Comparing methods with experiment: formation energy

orthorhombic SrPbO3 (Pnma). Calculations give -1.733 eV/atom with PBE0, -1.801 eV/atom with DFT (PBEsol) and -1.708 eV/atom with DFT (PBE). Measurements give -949.4 kJ/mol, or -1.968 eV/atom (formation enthalpy, powder, 298.15 K, isoperibol solution calorimetry in 6M HCl).

Sm(NO3)3·6H2O (P-1). Calculations give -1.099 eV/atom with r2SCAN+rVV10. Measurements give -3065 kJ/mol for Sm(NO3)3(H2O)6, or -1.0247 eV/atom (formation enthalpy, hexahydrate).

Ca2B2O5 (P21/c). Calculations give -3.061 eV/atom with r2SCAN meta-GGA. In the lab it is -2734.4 kJ/mol, or -3.1489 eV/atom (formation enthalpy, 298 K).

BN (P63/mmc). Calculations give -1.379 eV/atom with r2SCAN meta-GGA, -1.335 eV/atom with HSE06 hybrid DFT and -1.395 eV/atom with r2SCAN+rVV10. Experiment gives -250 kJ/mol, or -1.3 eV/atom (formation enthalpy, 298 K, NIST-JANAF thermochemical tables) and -60.2 kcal/mol, or -1.31 eV/atom (formation enthalpy, hexagonal, 298 K, fluorine combustion calorimetry).

orthorhombic PtSi (Pnma). Calculations give -0.741 eV/atom with DFT-LDA, -0.801 eV/atom with HSE06 hybrid DFT and -0.667 eV/atom with DFT (PBE). In the lab it is -120 kJ/mol, or -0.62 eV/atom (formation enthalpy, 298.15 K).

Fe3Se4 (C2/m). Calculations give -0.33 eV/atom with r2SCAN meta-GGA, -0.216 eV/atom with PET-OMat-S (machine-learned potential) and -0.309 eV/atom with DFT (PBEsol). Measurements give -235 kJ/mol, or -0.348 eV per atom (formation enthalpy, at 298 K) and -235 kJ/mol, or -0.3479 eV/atom (formation enthalpy, powder, 298.15 K, assessed thermochemical data).

Mn3O4 (I41/amd). Calculations give -2.083 eV/atom with r2SCAN meta-GGA, -1.579 eV/atom with DFT (PBEsol) and -1.607 eV/atom with DFT (PBE). In the lab it is -1387 kJ/mol, or -2.054 eV/atom (formation enthalpy, 298 K), -1386.6 kJ/mol, or -2.053 eV/atom (formation enthalpy, 298 K) and -1386 kJ/mol, or -2.052 eV/atom (formation enthalpy, 298 K).

monoclinic KNH2 (P21/m). Calculations give -0.527 eV/atom with MACE-MPA-0+D3(BJ) (machine-learned potential), -0.354 eV/atom with DFT (PBE) and -0.417 eV/atom with r2SCAN meta-GGA. Measurements give -130 kJ/mol, or -0.337 eV/atom (formation enthalpy), -129 kJ/mol, or -0.334 eV/atom (formation enthalpy, 298 K) and -28.25 kcal/mol, or -0.3063 eV/atom (formation enthalpy, 298 K).

Cs2NaYCl6 (Fm-3m). Calculations give -2.476 eV/atom with r2SCAN meta-GGA, -2.329 eV/atom with PBE0 and -2.364 eV/atom with DFT-LDA. Measurements give -2400 kJ/mol, or -2.5 eV/atom (formation enthalpy, ideal cryolite (elpasolite), cubic, single crystal, 298 K, solution calorimetry with thermochemical cycle).

MgV2O6 (C2/m). Calculations give -2.802 eV/atom with DFT-LDA, -2.527 eV/atom with DFT (PBEsol) and -2.554 eV/atom with PBE0. In the lab it is -2200 kJ/mol, or -2.534 eV/atom (formation enthalpy, 298 K, Kubaschewski's thermochemical tables).

L12 UIn3. Calculations give -0.309 eV/atom with r2SCAN meta-GGA. In the lab it is -63.7 kJ/mol, or -0.165 eV/atom (formation enthalpy, AuCu3 type, 298 K, dynamic differential calorimetry).

LBO (LiB3O5). Calculations give -2.478 eV/atom with DFT (PBEsol), -2.52 eV/atom with PBE0 and -2.587 eV/atom with r2SCAN meta-GGA. In the lab it is -1113.7 kcal/mol for Li2B6O10, or -2.683 eV/atom (formation enthalpy, polycrystal, 298 K, solution calorimetry) and -2335.9 kJ/mol, or -2.69 eV/atom (formation enthalpy, orthorhombic, 298 K).